2H-ZnS, ε_[0001] = -2%, uniaxial by HSE06@PBE → calculated bandgap energy 3.5 eV [measured: unstrained ZnS (2H, P63mc): band gap = 3.91 eV (2 K, gap at Gamma)]
Gd₂Mn₂I (Cmcm, no. 63) by r²SCAN+rVV10 → volume per atom 26 Å³ per atom
ordered In₁.₅Al₀.₅Se₃ (Cm, no. 8) by G₀W₀@r²SCAN → smallest direct energy gap from single-shot GW with r²SCAN orbitals and eigenvalues 2.09 eV, G₀W₀/r²SCAN gap difference Eg(direct) − Eg(fundamental) 0.00 eV
CsLa₂Au₂Si₄ (P6̄m2, no. 187), NM calculation by DFT-PBE → density ρ 6.60 g/cc, cohesive energy of the solid 4.25 eV atom⁻¹, N(EF) 0.72 per eV per atom
Mg₂Pd₃PtCu₂ (I4̄m2, no. 119) by DFT (r2SCAN) → volume per atom 14 Å³ per atom
MnClF (R3̄m, no. 166) by r²SCAN+rVV10 → exfoliation energy (E_exf) 13.2 meV Å⁻²
TiRuGe (Ima2, no. 46) by DFT (r2SCAN) → width of the hyperbolic energy window 0.00 eV, chroma in the L*a*b* color space 1, CIELAB L* 80, red–green coordinate a* 1, CIELAB b* -1, lowest of the three principal plasma energies 1.24 eV
LiNO₃ (R3̄c, no. 167), (0001) in-plane biaxial strain of +0.8% by PET-OMAD-S (machine-learned potential) → volume per atom 10 Å³ per atom
Y2C (R-3m), +4.5% biaxial strain in the (0001) plane, other dimensions held by DFT-PBEsol → average nearest-neighbor distance 2.518 Å, shortest Y nearest-neighbour distance 2.518 Å, first-shell Y bond distance (max.) 2.518 Å
zinc blende AlP (F4̄3m, no. 216), ε_[111] = -1%, uniaxial by DFT-PBEsol → lattice parameter a 5.459 Å, density ρ 2.367 g/cc, average nearest-neighbor distance 2.357 Å, shortest Al nearest-neighbour distance 2.357 Å, first-shell Al bond distance (max.) 2.366 Å, average Poisson strain 0.222 % [measured: unstrained AlP (cubic, F-43m): density = 2.4 g/cm³ (300 K); unstrained AlP (sphalerite, F-43m): a = 5.451 Å (298 K)]
RbFe(SO4)2 (P-3) by r²SCAN+U → largest local moment 4.07 μB, magnetization 0.00 T, energy of the lowest non-ferromagnetic order relative to the ferromagnetic state -4 meV per magnetic atom
ordered Cd₀.₅Zn₀.₅O (R3m, no. 160) by DFT-PBE → volume per atom 15 Å³ per atom
CeHg₂ (P6/mmm, no. 191) by DFT (r2SCAN) → largest local moment 1.24 μB
RbIF₆ (Fm3̄m, no. 225) by hybrid DFT (HSE06) → calculated smallest direct gap 5.50 eV, density ρ 2.41 g/cc, signed distance to the hull of all other phases (positive above) -36 meV per atom
Si7AsH7 (Pm) by r²SCAN+rVV10 → mh* along the heaviest direction 12.33 mₑ, splitting between the top two valence bands at the VBM 0.03 eV, minimum interband spacing to the next-higher band over near-edge electron states 0.15 eV, minimum VB1–VB2 splitting over states near the VBM 0.02 eV, energy of the lowest opposite-spin conduction state above the conduction band minimum 0.00 eV, depth of the highest opposite-spin valence state below the valence band maximum 0.00 eV
SrPd2Al2 (I4/mmm) by DFT (r2SCAN) → width of the hyperbolic energy window 0.00 eV, chroma in the L*a*b* color space 16, CIELAB L* 89, red–green coordinate a* -4, CIELAB b* 16, lowest of the three principal plasma energies 5.48 eV
RbBi₂F₇ (P1̄, no. 2) by DFT-PBE → density ρ 5.38 g/cc, signed distance to the hull of all other phases (positive above) 59 meV per atom, cohesive energy of the solid 3.86 eV atom⁻¹
ordered Al₀.₅In₀.₅GaNAs (Pm, no. 6), superlattice, 1/1 stacking by PBE+D3+SOC → density of states N(E) averaged over approximately EF ± 0.4 eV 0.120 states/eV per atom
Ag (Fm-3m), at 1.5 GPa by MEAM (force field) → volume per atom 17 Å³ per atom [measured: Ag (Fm-3m) at ambient pressure: volume = 16.87 Å³/atom (diffraction)]
P2H3I3 (Cm) by rev-vdW-DF2 → enthalpy of formation 0.0 eV atom⁻¹
YNiTe₄ (P4/nmm, no. 129) by r²SCAN+rVV10, for the best-conducting or the mean polarisation → lowest plasmon energy for the most conductive or the average polarisation 17.19 eV
Cs₂CdBr₆ (P2₁/c, no. 14) by r²SCAN+rVV10 → volume per atom 37 Å³ per atom
SrBiSbO₆ (P312, no. 149) by MACE-MPA-0 (machine-learned potential) → bulk modulus 77 GPa
MnCuSb (P4/nmm, no. 129) by DFT-PBE → enthalpy of formation 0.1 eV atom⁻¹
double perovskite Ba₂MgWO₆ by DFT-PBEsol → volume per atom 13 Å³ per atom [measured: volume = 13.32 Å³/atom (diffraction)]
CrVO4-type InPO₄ (Cmcm, no. 63) by r²SCAN with independent particles and G0W0's gap, at long wavelengths → Δn(ω→0) in the IPA 0.044, static refractive index in the independent-particle approximation 1.66 [measured: refractive index = 1.623 (orthorhombic, greatest principal value)]
UGeV2O10 (C2/c) by DFT (r2SCAN) → volume per atom 12 Å³ per atom
Cs₂Te (P6̄2m, no. 189) by DFT (r2SCAN) → density ρ 4.08 g/cc, signed distance to the hull of all other phases (positive above) 5 meV per atom, cohesive energy of the solid 2.45 eV atom⁻¹ [measured: Cs2Te (Pnma): density = 4.3 g/cm³ (pycnometric)]
Sr₄N₂Te (P2/m, no. 10) by r²SCAN+rVV10 → volume per atom 29 Å³ per atom
Mg2RuH6 (Fm-3m), interstitial H by the study of a defect (r²SCAN, against HSE06's band edges) → defect formation energy at mid-gap under the most favorable growth conditions 0.68 eV
3R-ZnIn₂S₄ by DFT (r2SCAN) → density ρ 4.33 g/cc, signed distance to the hull of all other phases (positive above) 69 meV per atom, cohesive energy of the solid 3.34 eV atom⁻¹ [measured: density = 4.38 g/cm³ ((III)a layered polytype)]
SrPtAs (P6₃/mmc, no. 194) by DFT (r2SCAN) → volume per atom 24 Å³ per atom